First-principles data

Q: What does DFT-r2SCAN give for LuMoO4Cl (space group P-1) (+2% biaxial strain in the (001) plane)?
A: The lattice constant a is 6.001 Å, the unit-cell edge length b is 6.595 Å, the lattice constant c is 6.764 Å, the calculated density is 5.137 g/cm³, the mean nearest-neighbor separation is 1.962 Å and the minimum first-shell distance around Cl is 2.686 Å.
Measurements on LuMoO4Cl (P-1) find a = 5.914, c = 6.814 Å (on the paper's own axes).

Task: estimate the DFT-PBEsol result for C15 ZrZn2 (space group Fd-3m).
Answer: E_f -0.33 eV per atom
When it is measured, the formation enthalpy is -148 kJ/mol (298 K).

Q: What does DFT-r2SCAN give for BaMgZn2F8 (space group P-1)?
A: The elastic stiffness constant C45 is 7.0 GPa, the elastic stiffness constant C46 is 6.5 GPa and the elastic stiffness constant C56 is 5.0 GPa.

Task: estimate the DFT-r2SCAN result for Ca2Au2Pb (space group P4/mbm).
Answer: Im ε_inter at ħω = 3 eV 6.0 and Im ε_inter at ħω = 5 eV 4.2

Task: estimate the DFT-r2SCAN result for FeGeS (space group P2_1/c).
Answer: Fe 3d electron count per atom (filled states) 7.0, centroid of the occupied Fe 3d PDOS (E_VBM = 0) -1.40 eV, Ge 4s electron count per atom (filled states) 1.6, centroid of the occupied Ge 4s PDOS (E_VBM = 0) -7.92 eV, Ge 4p electron count per atom (filled states) 2.5 and centroid of the occupied Ge 4p PDOS (E_VBM = 0) -3.45 eV

Task: estimate the DFT-r2SCAN result for K2Cd3F8 (space group C2/m).
Answer: effective mass of holes in the c direction 3.5 mₑ and mh* (∥ b) 8.5 mₑ

Task: estimate the DFT-r2SCAN result for BaAlSi5O2N7 (space group P1).
Answer: maximum longitudinal piezoelectric coefficient e33* 0.99 C/m2, maximum d33 over all directions 5.5 pC/N, highest piezoelectric d constant for shear deformation 12.0 pC/N, unsigned hydrostatic piezo coefficient dh 3.5 pC/N, largest longitudinal open-circuit electric field per unit uniaxial stress 43.0 mV m/N and maximum thickness-mode electromechanical coupling coefficient k_t² 3.0 %

Q: What does r²SCAN+rVV10 with HSE06 band edges give for Li on the Mg site (LiMg) in ordered MgTe0.5Se0.5 (space group Cm) (site 2a at 0.75 0 0.21) (remark: further charges may be stable)?
A: The emission linewidth at 300 K for electron capture by the 0 charge state is 0.46 eV.

Q: What does DFT-r2SCAN give for CsTeF5 (space group Pnma)?
A: The vibrational free energy at 50 K is 41 meV atom⁻¹, the vibrational free energy at 100 K is 35 meV atom⁻¹, the vibrational free energy at 200 K is 14 meV atom⁻¹, the vibrational free energy at 298 K is -17 meV atom⁻¹, the vibrational free energy at 600 K is -152 meV atom⁻¹ and the vibrational free energy at 1000 K is -388 meV atom⁻¹.

Q: What does DFT-r2SCAN give for ScMgAl2 (space group P4/mmm)?
A: The bare intraband plasma frequency ħω_p is 5.12 eV, the lowest bare plasma energy over all polarisations is 5.07 eV, the first (lowest) plasmon energy is 14.24 eV, the plasmonic quality factor −ε1/ε2 at 633 nm is 0.08, the solar absorptance of an opaque sample is 41 % and the light transmittance τv of a 10 nm layer is 18 %.

Q: What does DFT-r2SCAN give for PdPt2Au9 (space group P4/mmm)?
A: The plasma frequency ωp is 6.75 eV, the rms band velocity at the Fermi level is 9.20 ×10⁵ m/s, the λ × ρ0 is 10.5 ×10⁻¹⁶ Ω m², the smallest intraband plasma frequency is 6.66 eV, the largest principal plasma frequency is 6.94 eV and the electrical resistivity times electron mean free path (ρ·λ) for transport along the best axis is 10.0 ×10⁻¹⁶ Ω m².

Q: What does r²SCAN+U give for BaFe4InO7 (space group P2_1)?
A: The elastic stiffness constant C46 is -1.9 GPa.

Task: estimate the DFT-r2SCAN result for ordered Ga0.3Al0.7 (space group C2/m).
Answer: dNN(Ga–Al) 2.77 Å and shortest Al–Al bond length 2.81 Å

Q: What does DFT-HSE06 give for Pd2AlCu (space group P4/mmm) (1 + 1 superlattice)?
A: The average DOS within approximately ±0.4 eV of the Fermi level is 0.179 states/eV per atom.

Task: estimate the DFT-r2SCAN result for the (010) surface of VP4 (space group C2/c) (ending in 2 P over 2 P and V).
Answer: half the trace of the surface stress tensor (tensile positive) 2.3 N/m

Task: estimate the PET-OMat-S (machine-learned potential) result for Na2LaScTe4 (space group P2/m).
Answer: B0 29 GPa